Computed values

[r2SCAN] spinel sodium tungstate: cohesive energy with SOC = 5.35 eV atom⁻¹
[r2SCAN] strontium tin iridium oxide (SrSnIrO6) (P-31c, No. 163), 119Sn Mössbauer spectrum: isomer shift at Sn nuclei (CaSnO3 or SnO2 standard) = 0.35 mm/s, ΔE_Q(Sn) = -0.47 mm/s, electric field gradient (EFG) V_zz at tin nuclei = 5.65 ×10²¹ V/m², electric field gradient asymmetry η at the tin nucleus = 0.05
[r2SCAN] Hf2PdAu3 intermetallic (P4mm, No. 99): DOS at E_F with SOC = 0.22 per eV per atom
[r2SCAN] Sc4FeIr3 intermetallic (I4/mmm, No. 139): abs(m_spin) on Fe (SOC) = 2.40 μB
[r2SCAN+rVV10] C14H17ClN2 (P-1, No. 2): E_f = -0.09 eV atom⁻¹
[r2SCAN] barium platinum uranium oxide (BaPtUO6) (P-31c, No. 163): E_f = -2.43 eV atom⁻¹
[r2SCAN] Mn2Au3 intermetallic (C2/m, No. 12): abs(m_spin) on Mn (SOC) = 4.19 μB
[HSE06] cubic indium nitride: atomic volume = 15.5 Å3/atom [measured: InN (P63mc): volume = 15.39 Å³/atom (diffraction)]
[r2SCAN] As6GaIn7P2 (Pmm2, No. 25): m_e* = 0.02 mₑ
[r2SCAN] yttrium scandium sulfide (Y2ScS3) (P-3m1, No. 164): light transmittance τ_v of a 10 nm layer = 78 %, hyperbolic spectral bandwidth Δ(ħω) = 0.00 eV, average imaginary part of the interband relative permittivity (800–2500 nm) = 4.1
[LDA] zirconium sulfide (ZrS5) (Cmcm, No. 63) (remark: doubtful: it includes the strain energy of another functional's geometry): E_f = -0.88 eV atom⁻¹
[HSE06] B2Na2O7Y2 (P21/c, No. 14): calculated minimum direct energy gap = 6.21 eV, calculated band gap with SOC = 6.19 eV
[HSE06] AsSn2Te (R-3m, No. 166) (remark: doubtful: it includes the strain energy of another functional's geometry): E_f = -0.10 eV atom⁻¹
[r2SCAN] ZnNb6Te8 (P-3): position of the reflectivity dip = 480 nm, reflectivity at the bottom of the spectral dip = 41 %
[HSE06] ordered In0.5Al0.5Cl2 (Pnna, No. 52): net magnetization = 0.00 μB/atom
[HISS] F3NO4Sn3 (R3, No. 146), 5 GPa: calculated E_g (direct) = 2.716 eV